Formula; Space group; Functional; Result; expt.
EuSeO₃; R3m, #160; r2SCAN; calculated lowest direct bandgap 0.96 eV; -
CaZnOSe; P6₃mc, #186; r2SCAN; calculated lowest direct bandgap 2.73 eV; -
KGaI₂; P4/mmm, #123; HSE06; calculated lowest direct bandgap 2.62 eV; -
Th3P4-type hafnium(IV) nitride; -; r2SCAN; calculated lowest direct bandgap 1.36 eV; band gap 1.8 eV (cubic (c-Hf3N4))
Li₄VO₄F; Cc, #9; PBE; calculated lowest direct bandgap 4.04 eV; -
LuBiO₃; P4/nmm, #129; r2SCANh; "calculated lowest direct bandgap 1.28 eV; calculated density 9.25 g/cm3"; -
CsHg₃Cl₅; I4mm, #107; HSE06; calculated lowest direct bandgap 3.12 eV; -
TlAgSe; P4/nmm; r2SCANh; "calculated lowest direct bandgap 1.49 eV; calculated density 8.36 g/cm3"; TlAgSe (TiNiSi type, Pnma): density 8.93 g/cm³ (X-ray diffraction)
Fe₃GeO₆; P1, #1; r2SCAN+U; calculated lowest direct bandgap 1.22 eV; -
Si₃O₆N₂; Fmm2, #42; r2SCAN; calculated lowest direct bandgap 5.59 eV; -
CsTl₄Cl₅; Cmmm, #65; PBE; calculated lowest direct bandgap 2.91 eV; -
KTi₂F₇; I4/mmm, #139; r2SCAN; calculated lowest direct bandgap 1.25 eV; -
Cs₂Pb₂S₃; R32, #155; HSE06; calculated lowest direct bandgap 1.66 eV; -
K₃MoO₃F₃; R3, #146; r2SCAN; calculated lowest direct bandgap 4.45 eV; -
Cs₄PdPb₄; I-4, #82; HSE06; calculated lowest direct bandgap 0.60 eV; -
Cs₂NiAs₂; Pmma, #51; HSE06; calculated lowest direct bandgap 1.81 eV; -
LiAgTe; F-43m, #216; HSE06; calculated lowest direct bandgap 1.65 eV; -
Ge₃Te₂Cl₂; R-3m, #166; r2SCAN+rVV10; calculated lowest direct bandgap 1.07 eV; -
CrO; P42/mmc; r2SCAN+U; calculated lowest direct bandgap 1.74 eV; -
Cs₃IO₅; Cmcm, #63; HSE06; calculated lowest direct bandgap 3.98 eV; -
K3Na3La4O9; R3m; r2SCAN; calculated lowest direct bandgap 3.08 eV; -
RbLiMn2P2; P4/nmm; r2SCAN+rVV10; calculated lowest direct bandgap 1.01 eV; -
Cs2RbI3; P-3m1; HSEsol; "calculated lowest direct bandgap 4.79 eV; calculated density 4.52 g/cm3"; -
Li₂CaTiO₄; I-42m, #121; HSE06; "calculated lowest direct bandgap 6.40 eV; calculated density 3.07 g/cm3; E_compound − E_competing phases 15 meV per atom"; -
yttrium oxybromide (YOBr); P4/nmm, #129; HSE06; calculated lowest direct bandgap 5.60 eV; -
Li₂MgSe₂; P-3m1, #164; HSE06; calculated lowest direct bandgap 3.79 eV; -
copper chromium disulfide (CuCrS₂); R3m, #160; HSE06; calculated lowest direct bandgap 2.21 eV; CuCrS2 (R3m): smallest direct gap 1.21 eV (nanostructure, UV-vis-NIR absorption)
Cs2S2O6; P63mc; HSE06; calculated lowest direct bandgap 6.96 eV; -
LiLuCl₄; P2/c, #13; HSE06; calculated lowest direct bandgap 6.37 eV; -
K₂GeSe₃; P-1, #2; HSE06; "calculated lowest direct bandgap 2.84 eV; calculated density 3.25 g/cm3; E_compound − E_competing phases -28 meV per atom"; density 3.48 g/cm³ (triclinic, directly measured density)
Zn₂InCr₃O₈; C2, #5; HSE06; calculated lowest direct bandgap 4.25 eV; -
LaBiO₂Se; Cmcm, #63; HSE06; calculated lowest direct bandgap 2.89 eV; -